DFT results

[rSCAN] Ni3InSi2 [P6/mmm]: density of states within about 0.2 eV of the Fermi level = 0.283 states/eV per atom
[r2SCAN+rVV10] Rb2PaSnSe4 [P2/m]: mean Bader charge (Rb) = 0.79 e, mean Bader charge (Pa) = 2.08 e, mean Bader charge (Sn) = 0.97 e, mean Bader charge (Se) = -1.15 e
[r²SCAN] Rh2FeIn [P4/mmm]: mean Bader basin volume (Rh) = 17.3 Å³, mean Bader basin volume (Fe) = 11.2 Å³, mean Bader basin volume (In) = 13.8 Å³
[r2SCAN+rVV10] CsMnP [P4/nmm]: bulk modulus = 25 GPa
[r²SCAN] double perovskite Sr2ScNbO6 [P21/c]: energy above hull = 0.0 meV/atom, cohesive energy = 6.53 eV/atom, density = 5.19 g/cm³
[r2SCAN+rVV10 with HSE06 band edges] ZrNBr on MoSi2N4 (remark: this method failed a lab check: barrier for holes): hole barrier from the lower sheet into the upper = 1.053 eV
[SevenNet-l3i5 (machine-learned potential)] KCa2Cd2As3 [R-3m]: elastic constant C44 = 12.40 GPa, Poisson's ratio (Hill average) = 0.247, longitudinal speed of sound in a polycrystal = 3.537 km/s, transverse speed of sound in a polycrystal = 2.050 km/s, elastic Debye temperature = 217.7 K
[PBEsol+DMFT] MnFePdNi [P3m1]: largest lasting moment of a d shell in the paramagnet = 0.868 μB, largest instantaneous moment of a d shell = 2.300 μB, mass enhancement of the quasiparticles = 1.944
[N12] YRhNiB2C [I-4m2]: volume = 11.2 Å³ per atom
[r²SCAN] ThRu2SiC [Cmcm]: resistivity times mean free path along worst axis = 33.2 ×10⁻¹⁶ Ω m²
[r2SCAN with HSE06 band edges] ZrGe2 on diamond(110) (remark: this method failed its lab check): electron barrier = 4.48 eV, hole barrier = 0.82 eV
[r2SCAN+U] FeO [C2/c]: largest spin moment within a sphere = 3.39 μB; vs experimental value: FeO (Fm-3m): ordered moment = 4.03 μB (for Fe, for the composition Fe₀.₉₉O, at 8 K, by neutron diffraction, on a powder)
[r2SCAN+U] CeClF [P42/mmc]: volume = 27.5 Å³ per atom
[PBEsol] ordered Pd4Ga3Sn0.5Ge0.5 [R3], +1% biaxial strain in the (0001) plane: volume = 15.2 Å³ per atom
[r²SCAN] ScAg5Zn6 [Immm]: width of hyperbolic range = 0.00 eV, mean interband ε2 from 800 to 2500 nm = 58
[r2SCAN+U] Na3Cr(PO4)2 [C2/m]: mean Bader charge (Na) = 0.89 e, mean Bader charge (Cr) = 1.98 e, mean Bader charge (P) = 3.86 e, mean Bader charge (O) = -1.55 e
[r²SCAN] SrPd3CuB [P6/mmm]: absorption of a small sphere in water (400 to 700 nm) = 19 μm²/μm³, absorption of a small sphere in water (700 to 1350 nm) = 6.5 μm²/μm³
[HSE06] thorium nitride bromide [P4/nmm], nitrogen-on-bromine antisite defect (remark: further charges may be stable): transition level above valence band (+4/+3) = 0.57 eV, transition level below conduction band (+4/+3) = 3.06 eV, transition level above valence band (+3/+2) = 0.62 eV, transition level below conduction band (+3/+2) = 3.01 eV, transition level above valence band (+2/+1) = 1.02 eV, transition level below conduction band (+2/+1) = 2.60 eV
[r2SCAN with HSE06 band edges] Ba2MgGa2P4 [C2/m], oxygen-for-phosphorus substitution, site 4i at 0.48 0 0.23, in the growth that favours it most: formation energy with Fermi level at valence band top (charge +1) = 1.23 eV, formation energy with Fermi level at valence band top (charge 0) = 2.13 eV, formation energy with Fermi level at valence band top (charge -1) = 3.15 eV
[r²SCAN] WRu2Ir [Ama2], Mössbauer signal from 99Ru nuclei: mean isomer shift against Ru metal = -0.02 mm/s
[r²SCAN] Zr5AlSn2 [C2/c], neutral vacancy on the aluminum sublattice, 32-atom cell, from the pure elements: formation energy = 3.79 eV
[PBEsol+DMFT] Mn3MoCo4 [I4/mmm]: largest lasting moment of a d shell in the paramagnet = 1.476 μB, largest instantaneous moment of a d shell = 2.499 μB, mass enhancement of the quasiparticles = 2.400
[r2SCAN+rVV10] AgCuF5 [Cmcm]: layer net moment = 1 μB per formula unit, layer thickness between outermost nuclei = 2.53 Å, layer spacing in the crystal = 5.07 Å, shortest contact between layers = 2.66 Å
[HSE06] zinc fluorogermanate [Fm-3m]: computed least direct gap = 6.94 eV, computed band gap with spin-orbit coupling = 6.93 eV